First-principles data

r2SCAN meta-GGA run on CaMgFe3Si3N8 (No. 81) finished: calculated band-gap energy = 0.00 eV
TASK run on K5AuAs2 (No. 166) finished: calculated band-gap energy = 2.56 eV
HSE06 hybrid DFT run on Bi2MgSnO6 (No. 146) finished: calculated band-gap energy = 4.22 eV
HSE06 hybrid DFT run on GeClI (No. 62) finished: calculated band-gap energy = 3.23 eV
HSE06 hybrid DFT run on Sc(NO3)3 (No. 14) finished: calculated band-gap energy = 5.14 eV
r2SCAN+rVV10 run on C10H8Br2CuN2 (No. 15) finished: calculated band-gap energy = 1.25 eV
HISS run on C18H10F2N2 (No. 14) finished: calculated band-gap energy = 3.15 eV
GW (G0W0 from r2SCAN) run on Ag3AuTe2 (I4132), start: r²SCAN finished: calculated band-gap energy = 0.65 eV; vs observed: band gap 0.58 eV (cubic petzite, powder, 300 K, UV-Vis-NIR diffuse reflectance)
HSEsol run on Lu3ZrRu4 (No. 12) finished: calculated band-gap energy = 0.00 eV
HSE06+D3 run on C10H10Cl2CdN6O2 (No. 2), +2.4% biaxial strain in the (001) plane finished: calculated band-gap energy = 3.94 eV
DFT-LDA run on CsTlF2 (No. 38) finished: calculated band-gap energy = 2.71 eV
LAK run on HfTiGe (No. 129), +3% biaxial strain in the (110) plane finished: calculated band-gap energy = 0.00 eV
r2SCAN meta-GGA run on Y12Co5Ag (No. 71) finished: calculated band-gap energy = 0.00 eV
HSE06 hybrid DFT run on Tm2(C2O4)3·6H2O (No. 2) (remark: 4f levels left out) finished: calculated band-gap energy = 5.22 eV
r2SCAN meta-GGA run on LuMn6Ge6 (No. 191) finished: calculated band-gap energy = 0.00 eV
HSE06 hybrid DFT run on HfMo2O8 (No. 164) finished: calculated band-gap energy = 4.72 eV
HSE06 hybrid DFT run on SrAg2RuCl8 (No. 2) finished: calculated band-gap energy = 1.17 eV
HSE06 hybrid DFT run on Ba3Al2Sn3 (No. 63) finished: calculated band-gap energy = 0.00 eV
HSEsol run on ordered OsSbTe0.5S0.5 (No. 2), -3.6% uniaxial strain along [010], other dimensions held finished: calculated band-gap energy = 1.27 eV
HSE06 hybrid DFT run on C5H5N6NaO (No. 14) finished: calculated band-gap energy = 4.54 eV
HSE06 hybrid DFT run on Cs2CdGeSe4 (No. 15) finished: calculated band-gap energy = 1.97 eV
HSE06 hybrid DFT run on SrCa2Po3 (No. 71) finished: calculated band-gap energy = 2.10 eV
DD-r2SCANH run on B2CO (No. 122) finished: calculated band-gap energy = 4.98 eV
r2SCAN+rVV10 run on Cr2SiOSe4 (No. 160) finished: calculated band-gap energy = 0.44 eV